Simulation summary

DD-PBE0 run on LiZrIrSn (space group F-43m, no. 216) finished: computed Eg^dir = 2.292 eV
r²SCAN run on MnGa2SeS3 (space group P1) finished: vibrational free energy at 50 K = 38 meV per atom, vibrational free energy at 100 K = 34 meV per atom, vibrational free energy at 200 K = 17 meV per atom, vibrational free energy at 600 K = -134 meV per atom, vibrational free energy at 1000 K = -357 meV per atom
r²SCAN+rVV10 run on CuGaCr4Te8 (space group F-43m, no. 216) finished: average Bader volume per Cu atom = 17.3 Å^3, average Bader volume per Ga atom = 18.6 Å^3, average Bader volume per Cr atom = 12.2 Å^3, average Bader volume per Te atom = 34.5 Å^3
SevenNet-l3i5 (machine-learned potential) run on VRh (space group Cmmm), -0.8% uniaxial strain along [001] finished: cell volume per atom = 13.7 Å3/atom; vs experimental value: unstrained VRh (P4/mmm): volume 13.58 Å³/atom (diffraction)
r²SCAN with spin–orbit coupling run on Ba2GeTe2Se2 (space group P21/m, no. 11), p-type transport (remark: The undoped crystal's own electrons and holes change the coefficient by 10 μV/K or more up to 10¹⁸ per cm³ at 900 K, and the second set's often at heavier doping and lower temperature too. Those values hang on the gap, and on giving electrons and holes the same relaxation time. r2SCAN usually makes a gap too narrow. HSE06 gives these bands a gap of 1.42 eV) finished: maximum S²σ/τ at 300 K = 3.3 ×10¹⁰ W/(m K² s), maximum S²σ/τ at 600 K = 8.4 ×10¹⁰ W/(m K² s), maximum S²σ/τ at 900 K = 13 ×10¹⁰ W/(m K² s)
r²SCAN run on Y2ScMg3 (space group P4/mmm, no. 123) (remark: metallic, and in good metals electrons carry most of the heat) finished: electron thermal conductivity ke at 300 K (WF law) = 21 W/(m K), bulk/shear modulus ratio = 1.70, longitudinal wave velocity = 5.17 km/s, transverse sound velocity = 2.97 km/s, average sound velocity = 3.30 km/s, ΘD = 330 K, amorphous limit of the lattice thermal conductivity = 0.70 W/(m K)
HSE06 run on TaW2Mo5 (space group P42/mmc, no. 131) (remark: doubtful: it includes the strain energy of another functional's geometry) finished: formation energy per atom = -0.08 eV per atom
r²SCAN run on Mg3NiPd2In3 (space group P-62m, no. 189) finished: Ni-3d N(EF) per eV per Ni atom = 0.41, Pd-4d N(EF) per eV per Pd atom = 0.12, In-5s N(EF) per eV per In atom = 0.088, In-5p N(EF) per eV per In atom = 0.45
r²SCAN run on ScZr2Ir2 (space group Cmcm, no. 63) finished: magnetic moment per atom = 0.06 Bohr magnetons per atom
r²SCAN+rVV10 run on C7H6ClN5 (space group P21/c, no. 14) finished: average Bader volume per C atom = 10.1 Å^3, average Bader volume per H atom = 5.2 Å^3, average Bader volume per N atom = 13.9 Å^3, average Bader volume per Cl atom = 29.8 Å^3
r²SCAN and r²SCAN+rVV10 run on In2Se3 (space group Cc, no. 9) finished: largest linear electro-optic coefficient = 12.5 pm/V, (n³r)_max = 242 pm/V, largest electro-optic n³r normalised to the permittivity along the field = 18.6 pm/V
r²SCAN run on Mn4GaAl (space group P-1, no. 2) finished: magnetic moment per atom = 0.00 Bohr magnetons per atom